When Sr3InP3 (Pnma) is calculated with r²SCAN+rVV10 shifted to the HSE06 gap, the a-axis refractive index at 589 nm is 3.28, the refractive index n along [010] at λ = 589 nm is 3.26 and the n (E ∥ c, λ = 589 nm) is 3.24.

When Ni3Co (P63/mmc) is calculated with r2SCAN, the small-sphere absorption in water over the 400–700 nm range is 13 μm²/μm³ and the small-sphere absorption in water over the 700–1350 nm range is 3.3 μm²/μm³.

We ran PET-MAD-S 1.6 (machine-learned potential) on Ga2NiZr6 (P-62m) (at 4 GPa) and found that its softest optical mode frequency at q = 0 (negative if unstable) is 101.8 1/cm.

When BiGa4Sb2Te (I-42m) is calculated with r²SCAN+rVV10, the average Ga Bader charge is 0.36 e, the average Bi Bader charge is -0.22 e, the average Sb Bader charge is -0.34 e and the average Te Bader charge is -0.53 e.

We ran SevenNet-l3i5 (machine-learned potential) on In3AuZr4 (P4/mmm) and found that its softest optical mode frequency at q = 0 (negative if unstable) is 39.61 1/cm.

When La7NBr12 (R-3) is calculated with r²SCAN+rVV10, the average volume per atom is 31.8 A^3/atom.

We ran r²SCAN+rVV10 on a random alloy of In5.25Ga1.75Te10 (R32) and found that its ⟨d_NN(In–In)⟩ is 2.76 Å, its mean nearest-neighbor In–Ga bond distance is 2.65 Å, its mean nearest-neighbor In–Te bond distance is 2.82 Å and its mean nearest-neighbor Ga–Te bond distance is 2.65 Å.

We ran r2SCAN on Al4BaO7 (Pmn21) (for T = 300 K) and found that its v_median of heat carriers along the axis of largest κ is 1.8 km s⁻¹ and its κ-weighted median phonon lifetime for transport along the most conductive direction is 1.6 ps.

We ran MACE-MPA-0 (machine-learned potential) on V2NbSiC4 (P3m1) and found that its softest optical mode frequency at q = 0 (negative if unstable) is 73.70 1/cm.

When Hg2CrAl3O8 (R-3m) is calculated with PBEsol+U, the net spin moment is 0.21 Bohr magnetons per atom.

We ran r2SCAN on Ir5Sc2Ge (Pbam) and found that its modulus of rigidity (G) is 120 GPa and its Young's modulus E is 308 GPa.

We ran HSE12 on Li2RbSb (Fm-3m) and found that its softest optical mode frequency at q = 0 (negative if unstable) is 93.33 1/cm.

When MoK2BrCl6 (P1) is calculated with r²SCAN+U+rVV10 shifted to the HSE06 gap, the refractive index n at 7° from [100] (λ = 589 nm) is 1.89, the index of refraction at 589 nm along a principal axis tilted 29° from b is 1.98 and the n(589 nm) nearly ⊥ ab is 2.29.

When PaMnNaS4 (Imma) is calculated with r²SCAN shifted to the HSE06 gap, the refractive index in the long-wavelength limit is 2.39, the optical permittivity ε_opt is 5.71, the index of refraction at 589 nm is 2.65, the long-wavelength refractive-index anisotropy is 0.191, the birefringence at a wavelength of 589 nm is 0.262 and the threshold energy for direct absorption of 1 per micrometer is 2.32 eV.

When K2PrNdSe4 (P2/m) is calculated with r²SCAN+rVV10, the per-atom electron population of the occupied K(3p) states is 6.0, the occupied K 3p band center relative to the valence band maximum is -12.96 eV, the per-atom electron population of the occupied Pr(5d) states is 1.8, the per-atom electron population of the occupied Nd(5d) states is 1.8, the per-atom electron population of the occupied Se(4p) states is 4.9 and the occupied Se 4p band center relative to the valence band maximum is -1.34 eV.

We ran HSEsol on WVCN (Pmn21) and found that its density of states within about 0.2 eV of the Fermi energy is 0.067 states/eV per atom.

We ran r²SCAN with HSE06 band edges on Al_{Zn} in Be3ZnSe4 (P-43m) and found that its zero-phonon line for hole capture in charge state -1 is 3.27 eV, its d_FC (hole capture, initial charge state -1) is 0.93 eV, its ⟨ħω⟩ (h⁺ capture, initial q = -1) is 36 meV, its classical NMP hole-capture barrier (initial charge state -1) is 1.47 eV, its peak emission energy E_em for hole capture at charge -1 (if radiative) is 2.34 eV and its FWHM at 300 K of the luminescence from hole capture by a centre of charge -1 is 0.56 eV.

When YbTe (Fm-3m) is calculated with BEEF-vdW, the C33 is 83.9 GPa, the C44 is 18.8 GPa and the C66 is 18.8 GPa.

We ran r2SCAN on SnAg3 (I4/mmm) and found that its plasma energy ħω_p along a is 7.3 eV and its plasma energy along the c axis is 6.7 eV.

When BaB2S4 (Cc) is calculated with r²SCANh, the average volume per atom is 21.6 A^3/atom. In the lab, it shows a volume of 20.99 Å³/atom (diffraction).

We ran r2SCAN on GaCa4Sb (Pnma) and found that its splitting of the top two valence bands is 0.00 eV.

When the 119Sn Mössbauer spectrum of Sn2SbSe (P4/mmm) is calculated with r²SCAN+rVV10, the average Mössbauer isomer shift (IS) referenced to CaSnO3 or SnO2 is 3.02 mm/s.

We ran r²SCAN with spin–orbit coupling on AlInZnTeSe3 (P1) and found that its intrinsic carrier conc. (T = 900 K) is 9.5e+14 per cm³.

We ran r2SCAN on Zn3Ag4La2 (Fmmm) and found that its average atomic basin volume of lanthanum from Bader analysis is 22.2 Å^3, its average atomic basin volume of silver from Bader analysis is 21.9 Å^3 and its average atomic basin volume of zinc from Bader analysis is 17.4 Å^3.